Calculated properties

With r2SCAN shifted to the HSE06 gap, we obtain for Cs4H10Mg3 (space group No. 64) a direct optical absorption onset E_onset at 1 μm⁻¹ of 4.56 eV, a calculated absorption threshold measured from the band-gap energy of 0.29 eV, a direct optical absorption onset E_onset at 10 μm⁻¹ of 5.04 eV, a direct optical absorption coefficient α at λ = 589 nm of 0.00 per μm and a η_max of an ideal 0.5 μm thick solar cell (direct transitions only) of 0.0 %.
Calculations on L12 ScPt3 (space group Pm-3m) with SCAN yield a net magnetization of 0.00 Bohr magnetons per atom.
With r2SCAN + spin-orbit coupling, we obtain for B3Co7Y2 (space group No. 191) a spin part of the magnetisation of 0.48 T. As measured, B3Co7Y2 (P6/mmm) has a saturation moment per atom of 0.1767 μB (polycrystal, 4.2 K, magnetisation to 9 T).
Calculations on ScNi2B (space group P6222) with r2SCAN yield a solar-weighted absorptance of an optically thick sample of 45 %, a light transmittance τv of a 10 nm layer of 23 %, a spectral extent of optical hyperbolicity of 0.00 eV and an average interband contribution to Im(ε) in the 800–2500 nm range of 40.
With r2SCAN, we obtain for As3Ca2 (space group No. 13) a bulk/shear modulus ratio of 1.57, a vl of 4.48 km/s, a transverse wave speed cT of 2.63 km/s, a mean sound speed of 2.92 km/s, a θ_Debye of 301 K and a minimum lattice thermal conductivity κ_min of 0.65 W/m·K.
With r2SCAN, we obtain for Li3Ba2TaN4 (space group C2/c) a density of states effective mass for electrons of 3.0 mₑ, a Nc at 300 K of 1.3e+20 per cm³, a spacing of the two lowest CBs of 0.05 eV, an effective hole mass of 2.6 mₑ, a hole density-of-states effective mass of 6.1 mₑ and an effective density of states in the valence band at 300 K of 3.8e+20 per cm³.
Calculations on Hf4ZrAg5 (space group P4/mmm) with LDA yield a calculated VBM–CBM gap of 0.00 eV.
Calculations on the neutral V(Ti) defect in AlCoPtTi (space group No. 160) (32-atom cell) with HSE06 (remark: doubtful) yield a net spin magnetization integrated over the cell of 0.500 μB and a maximum local spin moment of 1.872 μB.
Calculations on holes in trigonal Te (space group P3121) with r2SCAN + spin-orbit coupling (remark: The undoped crystal's own electrons and holes change the coefficient by 10 μV/K or more up to 10¹⁸ per cm³ at 300 K, up to 10¹⁹ at 600 K and up to 10²⁰ at 900 K, and the second set's often at heavier doping and lower temperature too. Those values hang on the gap, and on giving electrons and holes the same relaxation time. r2SCAN usually makes a gap too narrow. HSE06 gives these bands a gap of 0.37 eV) yield a S at carrier concentration 1e+18 cm⁻³ and T = 900 K of 73 μV/K, a S at carrier concentration 1e+19 cm⁻³ and T = 900 K of 168 μV/K, a S at carrier concentration 1e+20 cm⁻³ and T = 900 K of 256 μV/K and a S at carrier concentration 1e+21 cm⁻³ and T = 900 K of 113 μV/K.
Calculations on Br4CsInMn (space group No. 11) with r2SCAN+U+rVV10 shifted to the HSE06 gap yield a direct optical absorption onset E_onset at 1 μm⁻¹ of 3.48 eV, a calculated absorption threshold measured from the band-gap energy of 0.02 eV, a direct optical absorption onset E_onset at 10 μm⁻¹ of 3.92 eV, a direct optical absorption coefficient α at λ = 589 nm of 0.00 per μm and a η_max of an ideal 0.5 μm thick solar cell (direct transitions only) of 1.3 %.
Calculations on CoMg14O16V (space group No. 47) with r2SCAN+U yield a single-axis rms displacement u_rms (Mg, 298 K) of 0.064 Å, a single-axis rms displacement u_rms (Co, 298 K) of 0.060 Å, a single-axis rms displacement u_rms (V, 298 K) of 0.053 Å and a single-axis rms displacement u_rms (O, 298 K) of 0.063 Å.
With r2SCAN+rVV10 with HSE06 band edges, we obtain for F on Se's site in KLi2AsSe4 (space group I-42m) a no. of unpaired electrons for defect charge +1 of 0.00, a no. of unpaired electrons for defect charge 0 of 1 and a no. of unpaired electrons for defect charge -1 of 0.00.
Calculations on AlMg30O32V (space group No. 123) with r2SCAN+U yield a band-gap shift per unit pressure of 7.5 meV/GPa, a calculated bandgap volume deformation potential αV of -1.24 eV, a relative change in magnetic moment per unit volumetric strain, (dM/M)/(dV/V) of -0.24 and a modulus of hydrostatic compression of 164 GPa.
Calculations on CdP2 (space group No. 98) with r2SCAN yield a cadmium electric field gradient (Vzz) of 10.6 ×10²¹ V/m², an electric field gradient asymmetry η at the cadmium nucleus of 0.29, a phosphorus electric field gradient (Vzz) of 6.57 ×10²¹ V/m² and an electric field gradient asymmetry η at the phosphorus nucleus of 0.69.
With r2SCAN, we obtain for Ca2Rh3ZnAs4 (space group P-4m2) a CIE L* of 72, an a* value of 1, a CIELAB yellow-blue coordinate b* of 14 and a C* (CIELAB color) of 14.
With r2SCAN+rVV10 and r2SCAN, we obtain for InS3Sb (space group No. 62) a Fröhlich polaron constant α of conduction electrons of 1.48, an electron polaron binding energy of 39 meV, an electron effective mass including polaronic renormalisation of 0.68 mₑ and a mean longitudinal optical phonon energy of 26 meV.
Calculations on AuNbSnV5 (space group No. 25) with r2SCAN yield a calculated density of 8.70 g/cm³, a ΔE vs. competing phases of 41 meV atom⁻¹, an E_coh of 4.67 eV per atom and a total DOS at the Fermi energy of 0.65 per eV per atom.
Calculations on Cs2ScInBr6 (space group R-3) with r2SCAN+rVV10 shifted to the HSE06 gap yield a long-wavelength refractive index of 1.93, an electronic part of the relative permittivity (εel) of 3.73, a real part of the complex refractive index at 589 nm of 2.02, a birefringence Δn at long wavelengths of 0.028, a birefringence Δn at 589 nm of 0.031 and an Abbe no. of 12.
Calculations on Sn2Ge3STe4 (space group Cm) with mBJ yield a me* of 0.27 mₑ.
With r2SCAN with HSE06 band edges, we obtain for the S(F) defect in F6HfLi2 (space group No. 162) (remark: further charges may be stable) a zero-phonon energy for hole capture at a centre of charge -1 of 5.21 eV, a lattice reorganization energy λ (h⁺ capture, initial q = -1) of 1.59 eV, an average phonon energy for hole capture in charge state -1 of 51 meV, a S (Huang–Rhys, lower bound) for h⁺ capture at q = -1 of 30.9, a classical barrier for nonradiative hole capture in charge state -1 of 2.07 eV and an emission peak energy for radiative hole capture in charge state -1 of 3.63 eV.
With r2SCAN, we obtain for CuY8Zn2 (space group No. 12) a mean atoms-in-molecules (AIM) basin volume for Y of 22.9 Å^3, a mean atoms-in-molecules (AIM) basin volume for Cu of 37.8 Å^3 and a mean atoms-in-molecules (AIM) basin volume for Zn of 37.6 Å^3.
Calculations on LiP3Si3 (space group No. 26) with r2SCAN yield a calculated VBM–CBM gap of 1.21 eV.
With r2SCAN, we obtain for CaCu3F12Li4 (space group No. 204) a Js of 0.18 T.
With r2SCAN, we obtain for CNS2Sc4 (space group No. 10) a real relative permittivity (n² − k²) at 633 nm of 8.5 and an imaginary relative permittivity (2nk) at 633 nm of 1.9.
With r2SCAN, we obtain for ordered YSe0.25S0.75 (space group No. 194) an unscreened plasma energy of the conduction electrons of 3.09 eV, a minimum Drude plasma frequency over polarization directions of 1.89 eV, a lowest plasmon frequency of 2.96 eV, a width of the transparency window above the plasmon of 0.00 eV, a plasmonic quality factor −ε1/ε2 at 633 nm of 1.9 and a solar-weighted absorptance of an optically thick sample of 32 %.
With optPBE-vdW, we obtain for C15 LuNi2 (on the lattice of PuNi2) a maximum local spin moment of 0.000 μB, a ν_VRH of 0.327, a vL (polycrystal) of 4.046 km/s, a polycrystalline transverse sound velocity of 2.052 km/s and a Debye temperature from elastic constants of 276.3 K. Experimentally, unstrained LuNi2 (F-43m) has a Debye temperature of 278 K (polycrystal, calorimetric, Cp/T against T² below 4 K).
Calculations on Li6O6Re (space group No. 2) with r2SCAN yield a rhenium electric field gradient (Vzz) of 8.45 ×10²¹ V/m², an electric field gradient asymmetry η at the rhenium nucleus of 0.26, a magnitude of the Re quadrupole coupling constant of 396 MHz and a highest ν_NQR(Re) of 117 MHz.
With PBEsol, we obtain for Ba4BiO10P3 (space group No. 1) a calculated density of 5.419 g/cm³, an average nearest-neighbor distance ⟨dNN⟩ of 1.894 Å, a length of lattice vector b of 7.191 Å, a c of 7.294 Å and an average first-shell bond length around the P site of 1.787 Å.
With r2SCAN+U, we obtain for FO4PW(001) (space group No. 15) (top layer O, then O and W, from the bulk band edges) a surface ionization potential of 8.21 eV.
With r2SCAN+rVV10, we obtain for As4Ba5(001) (space group No. 64) (top layer 2 Ba, then As) an azimuthally averaged tensile surface stress of 0.2 N/m.
Calculations on As2Eu4O(101) (space group No. 139) (top layer half a layer of EuO, then Eu) with r2SCAN+rVV10 yield a μ_loc (topmost Eu atoms) of 6.69 μB.
Calculations on Ca3In2Mg (space group No. 65) with r2SCAN yield a bulk modulus B of 34 GPa.